Crystal  Space group  System  Theory  Remark  Result  experiment
triclinic C$_{16}$H$_{12}$ClN$_{3}$S  P$\bar{1}$  -  r2SCAN+rVV10 shifted to the HSE06 gap  -  calculated E$_{onset}$ − E$_{g}$ 0.00 eV; lowest photon energy with direct absorption coefficient α$_{dir}$ ≥ 10 μm⁻¹ 2.89 eV; direct absorption coefficient at 589 nm 0.00 per μm; ideal PCE at 0.5 μm absorber thickness (direct transitions only) 5.9 %  -
monoclinic CaYbBr$_{4}$  C2/m  -  r2SCAN+rVV10  -  energy above the ground-state hull 1 meV/atom; cohesive energy 3.97 eV per atom; crystallographic density D$_{x}$ 4.64 g/cm^3; ΔE$_{f}$ with SOC -2.216 eV per atom  -
trigonal LiYCdCl$_{6}$  P$\bar{3}$1c  -  r2SCAN+rVV10  -  effective mass of electrons 0.96 m0  -
orthorhombic Ag$_{3}$PSe$_{4}$  Pmn2$_{1}$  -  r2SCAN  -  a-axis CTE at 300 K 42.0 ppm/K; thermal expansion coefficient along the b axis at 300 K -18.8 ppm/K; linear thermal expansion coefficient along the c axis at 300 K 46.0 ppm/K  -
tetragonal BaIn$_{2}$Bi  P4/mmm  -  r2SCAN+rVV10  -  ε$_{2}$ at 3 eV excluding the intraband (Drude) term 7.5; ε$_{2}$ at 5 eV excluding the intraband (Drude) term 4.5  -
orthorhombic La$_{2}$CuSbS$_{5}$  Ima2  conduction electrons  HSE06 with spin–orbit coupling  -  thermoelectric power at 300 K and a carrier density of 1e+18 cm⁻³ -573 uV/K; thermoelectric power at 300 K and a carrier density of 1e+19 cm⁻³ -377 uV/K; thermoelectric power at 300 K and a carrier density of 1e+20 cm⁻³ -196 uV/K; thermoelectric power at 300 K and a carrier density of 1e+21 cm⁻³ -46 uV/K  -
monoclinic Sn$_{2}$Nb$_{2}$O$_{7}$  C2/m  -  PBEsol  -  calculated electronic band gap 1.47 eV  Sn2Nb2O7 (Fd-3m): band gap 2.3 eV (powder, diffuse reflectance absorption edge)
TlMgScTe3  P21/m  -  r2SCAN+rVV10  -  number of 6s electrons per thallium atom in filled states 1.9; VBM-referenced center of mass of the occupied Tl 6s partial DOS -5.07 eV; number of 6p electrons per thallium atom in filled states 1.0; number of 3d electrons per scandium atom in filled states 1.7; VBM-referenced center of mass of the occupied Sc 3d partial DOS -2.17 eV; number of 5s electrons per tellurium atom in filled states 1.8  -
ZnS  P63mc  at 5 GPa  PBEsol  -  total (electronic + ionic) dielectric constant 8.4  ZnS (phase not stated) at ambient pressure: static permittivity 8.3 (bulk value)
CuGa2AsSe2  I-4m2  electrons  HSE06 with spin–orbit coupling  -  thermoelectric power at 300 K and a carrier density of 1e+18 cm⁻³ -197 uV/K; thermoelectric power at 300 K and a carrier density of 1e+19 cm⁻³ -66 uV/K  -
BaZn(CO3)2  R-3  -  r2SCAN  -  effective mass of electrons 0.79 m0  -
orthorhombic SrPdIn  Pnma  -  r2SCAN  -  modulus of elasticity in shear 23.3 GPa; Young's modulus of elasticity 61.6 GPa; Poisson ratio (ν) 0.32; crystallographic density D$_{x}$ 6.86 g/cm^3; incompressibility K 57.7 GPa; universal anisotropy index A^U 0.42  -
tetragonal SrInI$_{2}$F  P4/nmm  -  optB86b-vdW  -  formation energy -1.94 eV per atom  -
Na3ErCl6  P21/c  -  r2SCAN+rVV10  -  specific heat at constant volume at 298 K 0.529 J/g·K  -
monoclinic MnSe$_{5}$  P2/m  -  r2SCAN+rVV10  -  net magnetization 0.00 μB/atom  -
half-Heusler DyNiBi  -  -  r2SCAN  4f levels left out  bandgap pressure coefficient α$_{P}$ 4.2 meV/GPa; calculated bandgap volume deformation potential α$_{V}$ -0.38 eV; calculated direct-gap volume deformation potential a$_{V}$ -8.48 eV; incompressibility K 90.1 GPa  -
tetragonal MoRuZn  I4mm  -  r2SCAN  -  CIELAB lightness L* 78; CIELAB red-green coordinate a* 2; CIELAB yellow-blue coordinate b* -4; metric chroma C*$_{ab}$ 5  -
GaP(110) [F$\bar{4}$3m] on top of CuAlS$_{2}$(110) [I$\bar{4}$2d]  -  -  r2SCAN+rVV10 with HSE06 band edges  -  valence band discontinuity ΔE$_{v}$ (positive if higher in the film) 0.656 eV; conduction band discontinuity ΔE$_{c}$ (positive if higher in the film) -0.267 eV  -
LiMgBrCl2  P21/m  -  HSE06  -  calculated electronic band gap 6.29 eV  -
rhombohedral Bi$_{2}$MgSnO$_{6}$  R3  -  r2SCAN  -  incompressibility 93 GPa  -
hexagonal TaCoB$_{4}$  P6/mmm  -  r2SCAN  -  electronic DOS at the Fermi energy 0.17 per eV per atom  -
rhombohedral TlDySe$_{2}$  R$\bar{3}$m  Dy-on-Tl antisite, in the growth that favours it most  r2SCAN+rVV10 with HSE06 band edges  further charges may be stable  defect formation energy ΔH$_{D}$,q (q = +2, E$_{F}$ = E$_{V}$) -0.06 eV; defect formation energy ΔH$_{D}$,q (q = +1, E$_{F}$ = E$_{V}$) 1.27 eV; defect formation energy ΔH$_{D}$,q (q = 0, E$_{F}$ = E$_{V}$) 2.81 eV  -
orthorhombic ZrPtGe  Pnma  -  r2SCAN  -  V/N 17.1 Å3/atom  volume 16.91 Å³/atom (295 K, diffraction)
Bi(0001)/Y-terminated YB$_{2}$(11$\bar{2}$1)  -  -  r2SCAN+rVV10  this method failed its lab check  interface separation energy 1.36 J m⁻²; contact angle 0 degrees  -
tetragonal Tl$_{5}$Te$_{3}$  I4/mcm  -  r2SCAN+rVV10  -  Wulff shape elongation 1; particle flatness (Wulff model) 1.06; largest {hkl} Wulff area fraction 33 %; weighted surface energy of the Wulff shape 0.37 J m⁻²; formation energy of a 5-nanometer particle -0.247 eV per atom; sphericity Ψ of the equilibrium particle shape 0.97  -
orthorhombic BiMnS$_{2}$Cl  Pnma  -  r2SCAN  -  thermal-conductivity-weighted median phonon mean free path at 300 K from r2SCAN BTE calculations 17.3 nm; 4-phonon to total scattering rate ratio for heat-carrying modes (phonon BTE, r2SCAN, 300 K) 9.1 %  -
triclinic C$_{11}$H$_{14}$BrNO$_{3}$S  P$\bar{1}$  -  HSE06  -  calculated E$_{g}$^dir 4.81 eV; calculated band gap with SOC 4.74 eV  -
albite (NaAlSi$_{3}$O$_{8}$)  -  -  r2SCAN  -  dimensionless Fröhlich coupling strength for electrons 2.77; polaron binding energy E$_{pol}$ (electron) 182 meV; m*$_{pol}$ (electron) 0.87 m0; hole–LO-phonon Fröhlich coupling α$_{h}$ 10.0; mean energy of the longitudinal polar phonons 63 meV  -
BiInO3  Pnma  Bi vacancy, in the growth that favours it most  r2SCAN with HSE06 band edges  further charges may be stable; The perfect crystal gains by a distortion that a defect or a carrier set off in another calculation, so it is probably unstable at 0 K, and these numbers are for the undistorted form  E$_{form}$ (E$_{F}$ at midgap) 0.75 eV  -
Ag2CdGeS4  I-42m  -  r2SCAN  -  net magnetization 0.00 μB/atom  -
IrAs$_{3}$(110) [Im$\bar{3}$]/NaH(100) [Fm$\bar{3}$m] stack  -  -  r2SCAN+rVV10  -  work of separation per unit area 1.16 J m⁻²; minimum distance across the interface d$_{min}$ 1.65 Å; interface dipole potential 1.72 eV  -
rhombohedral ordered Hg$_{0.5}$Zn$_{0.5}$S  R3m  -  r2SCAN+D3(BJ)-ATM  -  V/N 22.4 Å3/atom  -